Calculations on AlAg (P-3m1) with r2SCAN (remark: without LO-TO splitting) yield a highest optical phonon frequency at Γ of 337 cm^-1.
Calculations on MoNb2 (P-3m1) with PBEsol (remark: without LO-TO splitting) yield a highest optical phonon frequency at Γ of 209 cm^-1.
Calculations on CaB2S4 (R-3) with HSE06 (remark: without LO-TO splitting) yield a highest optical phonon frequency at Γ of 983 cm^-1.
Calculations on NbZrCSi (R3m) with PET-OMAD-S (machine-learned potential) (remark: without LO-TO splitting) yield a highest optical phonon frequency at Γ of 621 cm^-1.
As measured, unstrained C (diamond, Fd-3m) has a highest zone-centre phonon of 1332 cm⁻¹ (single crystal, T2g, Raman). With PBEsol, we obtain for cubic diamond (C) (-1.6% biaxial strain in the (001) plane) (remark: without LO-TO splitting) a highest optical phonon frequency at Γ of 1346 cm^-1.
In experiments on AgBr (Fm-3m), the highest zone-centre phonon is 85 cm⁻¹ (25 K, far-infrared reflection). Calculations on rock-salt AgBr (Fm-3m) with PBEsol (remark: without LO-TO splitting) yield a highest optical phonon frequency at Γ of 87 cm^-1.
With r2SCAN, we obtain for MoNbKO6 (P1) (remark: without LO-TO splitting) a highest optical phonon frequency at Γ of 957 cm^-1.
With PET-MAD-S 1.6 (machine-learned potential), we obtain for Al2GaPN4 (I-42m) (remark: doubtful: it relaxed to a cell whose proportions differ from the given one's by over 8%; without LO-TO splitting) a highest optical phonon frequency at Γ of 918 cm^-1.
Calculations on PdBa (Cmcm) with PBEsol (remark: without LO-TO splitting) yield a highest optical phonon frequency at Γ of 126 cm^-1.
When unstrained CdTe (F-43m) is measured, the highest zone-centre phonon is 141 cm⁻¹ (Raman scattering). Calculations on zinc-blende CdTe (F-43m) (+2% biaxial strain in the (001) plane) with PBEsol (remark: without LO-TO splitting) yield a highest optical phonon frequency at Γ of 139 cm^-1.
With r2SCAN, we obtain for Li2SiN2 (I-42d) (remark: without LO-TO splitting) a highest optical phonon frequency at Γ of 936 cm^-1.
Calculations on BiScPo3 (C2/m) with r²SCAN+rVV10 (remark: without LO-TO splitting) yield a highest optical phonon frequency at Γ of 208 cm^-1.
With optB88-vdW, we obtain for wurtzite MgTe (+1.5% biaxial strain in the (0001) plane, other dimensions held) (remark: without LO-TO splitting) a highest optical phonon frequency at Γ of 252 cm^-1.
With PBEsol, we obtain for Pd2CaSi2 (I4/mmm) (remark: without LO-TO splitting) a highest optical phonon frequency at Γ of 380 cm^-1.
With PBEsol, we obtain for Ti2WRu3 (P4/mmm) (remark: without LO-TO splitting) a highest optical phonon frequency at Γ of 330 cm^-1.
Calculations on PdTe2 (P-3m1) (-2.4% biaxial strain in the (0001) plane) with PBE (remark: without LO-TO splitting) yield a highest optical phonon frequency at Γ of 184 cm^-1.